DFT results

Calculations on Hf3Se4 (space group P63/m) with DFT-r2SCAN yield an energy above hull (E_hull) of 43 meV per atom, a cohesive energy of 5.55 eV atom⁻¹, a DOS at the Fermi level of 0.20 per eV per atom, an unrenormalized Sommerfeld coefficient γ_0 of 3.29 mJ/(mol K²), a volumetric mass density of 8.30 g/cm3 and a DFT+SOC formation energy of -1.381 eV atom⁻¹. With PBEsol+DMFT, we obtain for TaCo4Al5 (space group P4/mmm) an electronic specific heat coefficient of 12.17 mJ/(mol K²). Calculations on LaPtSr₂ (space group P4/nmm, No. 129) with DFT-r2SCAN yield an energy above hull (E_hull) of 10 meV per atom, a cohesive energy of 3.94 eV atom⁻¹, a DOS at the Fermi level of 0.69 per eV per atom, an unrenormalized Sommerfeld coefficient γ_0 of 6.52 mJ/(mol K²), a volumetric mass density of 5.09 g/cm3 and a DFT+SOC formation energy of -0.610 eV atom⁻¹. Calculations on MnAl2 (space group Cmmm) with DFT-r2SCAN yield an energy above hull (E_hull) of 11 meV per atom, a cohesive energy of 3.72 eV atom⁻¹, a DOS at the Fermi level of 0.31 per eV per atom, an unrenormalized Sommerfeld coefficient γ_0 of 2.19 mJ/(mol K²) and a volumetric mass density of 4.21 g/cm3. Calculations on Co₉FeTa₂ (space group P4/mmm, No. 123) with DFT-r2SCAN yield an energy above hull (E_hull) of 64 meV per atom, a cohesive energy of 5.30 eV atom⁻¹, a DOS at the Fermi level of 0.46 per eV per atom, an unrenormalized Sommerfeld coefficient γ_0 of 12.8 mJ/(mol K²), a volumetric mass density of 11.25 g/cm3 and a DFT+SOC formation energy of -0.045 eV atom⁻¹. Calculations on 14H-SiC (space group P3m1) with DFT-r2SCAN yield a phonon entropy at 50 K of 0.2 J/(mol K), a phonon entropy at 100 K of 1.4 J/(mol K), a phonon entropy at 200 K of 7.8 J/(mol K), a phonon entropy at 298 K of 16.2 J/(mol K), a phonon entropy at 600 K of 40.4 J/(mol K) and a phonon entropy at 1000 K of 63.2 J/(mol K). Experimentally, SiC (phase not stated) has a standard entropy of 16.61 J/(mol K) (298.15 K). Calculations on CoCuMnZn (space group F4̄3m, No. 216) with DFT-r2SCAN yield an energy above hull (E_hull) of 73 meV per atom, a cohesive energy of 3.41 eV atom⁻¹, a DOS at the Fermi level of 0.28 per eV per atom, an unrenormalized Sommerfeld coefficient γ_0 of 2.60 mJ/(mol K²) and a volumetric mass density of 8.19 g/cm3. Calculations on 1T-ZrS2 (space group P-3m1) with r2SCAN+rVV10 yield a crystal density (300 K) of 3.71 g/cm3, a B_static of 29 GPa, a bulk modulus B at 0 K of 28 GPa, a bulk modulus B at 300 K of 25 GPa, a C_p(300 K) of 68.1 J/(mol K) and a specific heat (300 K) of 0.438 J/(g K). When it is measured, the density is 3.82 g/cm³ (hexagonal, 298 K), the bulk modulus is 32.7 GPa (powder, synchrotron XRD without pressure medium) and the heat capacity is 68.8 J/(mol K) (298 K). With PBEsol+DMFT, we obtain for MoO₂PSr (space group P4/mmm, No. 123) an electronic specific heat coefficient of 4.775 mJ/(mol K²). With PBEsol+DMFT, we obtain for In₂Mg₃Ni₂ (space group R3̄m, No. 166) an electronic specific heat coefficient of 5.978 mJ/(mol K²). Calculations on Ag₂CdS₂Se₂Sn (space group Fmm2, No. 42) with r2SCAN+rVV10 yield a heat capacity C_v at 50 K of 84.8 J/(mol K), a heat capacity C_v at 100 K of 136.8 J/(mol K), a heat capacity C_v at 200 K of 177.6 J/(mol K), a heat capacity C_v at 298 K of 188.8 J/(mol K), a heat capacity C_v at 600 K of 196.8 J/(mol K) and a heat capacity C_v at 1000 K of 198.4 J/(mol K). With DFT-r2SCAN, we obtain for Ti2RuCu (space group P4/mmm) an energy above hull (E_hull) of 64 meV per atom, a cohesive energy of 5.32 eV atom⁻¹, a DOS at the Fermi level of 0.97 per eV per atom, an unrenormalized Sommerfeld coefficient γ_0 of 9.16 mJ/(mol K²) and a volumetric mass density of 7.55 g/cm3. Calculations on Ca₃MgMnO₆ (space group R3̄c, No. 167) with r2SCAN+U yield a heat capacity C_v at 50 K of 16 J/(mol K), a heat capacity C_v at 100 K of 76 J/(mol K), a heat capacity C_v at 200 K of 168 J/(mol K), a heat capacity C_v at 298 K of 214 J/(mol K), a heat capacity C_v at 600 K of 256 J/(mol K) and a heat capacity C_v at 1000 K of 267 J/(mol K). With DFT-r2SCAN, we obtain for Au₃BaMg₉ (space group C2/m, No. 12) an energy above hull (E_hull) of 86 meV per atom, a cohesive energy of 2.47 eV atom⁻¹, a DOS at the Fermi level of 0.46 per eV per atom, an unrenormalized Sommerfeld coefficient γ_0 of 14.2 mJ/(mol K²), a volumetric mass density of 5.49 g/cm3 and a DFT+SOC formation energy of -0.345 eV atom⁻¹. Calculations on AgAu₂V (space group P4/mmm, No. 123) with DFT-r2SCAN yield an energy above hull (E_hull) of 1 meV per atom, a cohesive energy of 3.72 eV atom⁻¹, a DOS at the Fermi level of 0.41 per eV per atom, an unrenormalized Sommerfeld coefficient γ_0 of 3.88 mJ/(mol K²), a volumetric mass density of 13.71 g/cm3 and a DFT+SOC formation energy of -0.142 eV atom⁻¹. With DFT-r2SCAN, we obtain for CaS₇Y₄ (space group Cm, No. 8) a heat capacity C_v at 50 K of 66 J/(mol K), a heat capacity C_v at 100 K of 164 J/(mol K), a heat capacity C_v at 200 K of 251 J/(mol K), a heat capacity C_v at 298 K of 275 J/(mol K), a heat capacity C_v at 600 K of 293 J/(mol K) and a heat capacity C_v at 1000 K of 298 J/(mol K).